Calculated properties

With r2SCAN+rVV10, we obtain for trigonal NaAgReCl6 (space group #163) a volume of 23.4 Å³ per atom.
With PET-OMAD-S (machine-learned potential), we obtain for TaNbO5 (space group Pm) (at 5 GPa) a volume of 13.4 Å³ per atom.
With DFT-r2SCAN, we obtain for monoclinic Na2SrCeS4 (space group #10) a volume of 24.6 Å³ per atom.
Calculations on triclinic C22H25Br2NO2S2Pb (space group #2) with rVV10 yield a volume of 11.5 Å³ per atom.
With DFT-r2SCAN, we obtain for monoclinic YGa3Ge (space group #11) (ISPIN = 1) a volume of 20.2 Å³ per atom.
With DFT-PBEsol, we obtain for cubic ZnAl5O8 (space group #216) a volume of 9.6 Å³ per atom.
With r2SCAN+rVV10, we obtain for monoclinic CdSbI (space group #11) a volume of 37.8 Å³ per atom.
Calculations on trigonal Ba2Au (space group #164) with r2SCAN+rVV10 yield a volume of 48.9 Å³ per atom.
Calculations on trigonal InSiO3 (space group #162) with MACE-MPA-0 (machine-learned potential) yield a volume of 14.1 Å³ per atom.
In the lab, CdP2 (Pna21) shows a volume of 23.07 Å³/atom (diffraction). With DFT-r2SCAN, we obtain for CdP2 (space group Pna21) a volume of 23.4 Å³ per atom.
With MACE-MPA-0+D3(BJ) (machine-learned potential), we obtain for rhombohedral KInC2O6 (space group #148) a volume of 13.5 Å³ per atom.
Calculations on tetragonal Na2SrUF8 (space group #119) with r2SCAN+U yield a volume of 14.5 Å³ per atom.
Calculations on monoclinic NbV3O10 (space group #7) with r2SCAN+U yield a volume of 10.7 Å³ per atom.
Calculations on tetragonal Ti5ZnBi2 (space group #140) with DFT-r2SCAN yield a volume of 18.6 Å³ per atom.
Calculations on monoclinic Sc3Hf2ZrNi6 (space group #12) with DFT-r2SCAN yield a volume of 15.8 Å³ per atom.
With r2SCAN+rVV10, we obtain for trigonal Co2Ga2Rh3Te8 (space group #164) a volume of 23.5 Å³ per atom.
With PBEsol+D3, we obtain for tetragonal KClF (space group #139) a volume of 21.2 Å³ per atom.
Calculations on trigonal YGaTeO6 (space group #163) with DFT-r2SCAN yield a volume of 12.2 Å³ per atom.
In experiments on NbCo2 (Fd-3m), the volume is 12.95 Å³/atom (diffraction). Calculations on C15 NbCo2 with DFT-HSE06 yield a volume of 12.3 Å³ per atom.
Calculations on trigonal In2AlAs3 (space group #164) with DFT (LDA) yield a volume of 20.8 Å³ per atom.
With r2SCAN+rVV10, we obtain for monoclinic PbPtH2F8 (space group #12) a volume of 12.7 Å³ per atom.
Calculations on monoclinic Sr2Cu2US5 (space group #12) with DFT-r2SCAN yield a volume of 21.8 Å³ per atom.
With DFT-r2SCAN, we obtain for triclinic Pd4Au2Al (space group #1) a volume of 15.5 Å³ per atom.
Calculations on monoclinic BaAgBr3 (space group #12) with r2SCAN+rVV10 yield a volume of 32.9 Å³ per atom.
Calculations on tetragonal Li2MgCdBi2 (space group #115) with r2SCAN+rVV10 yield a volume of 26.0 Å³ per atom.
With DFT-r2SCAN, we obtain for Ta2VFe3 (space group P63/mmc) a volume of 13.7 Å³ per atom.
Calculations on cubic Ba2PtNiO6 (space group #225) with PET-OMat-S (machine-learned potential) yield a volume of 13.7 Å³ per atom.
Calculations on Pd2CuSn4 (space group R-3m) (+1.6% biaxial strain in the (10-10) plane) with DFT-r2SCAN yield a volume of 21.1 Å³ per atom.
With DFT-r2SCAN, we obtain for orthorhombic Y3Ag (space group #71) a volume of 28.6 Å³ per atom.
With DFT-PBEsol, we obtain for orthorhombic MgFeC2 (space group #38) a volume of 10.2 Å³ per atom.
Calculations on trigonal ZrTi3Sb2P2 (space group #156) with DFT-r2SCAN yield a volume of 18.8 Å³ per atom.
As measured, In2O3 (R-3c) has a volume of 12.61 Å³/atom (diffraction). Calculations on monoclinic In2O3 (space group #12) with AM05 yield a volume of 12.6 Å³ per atom.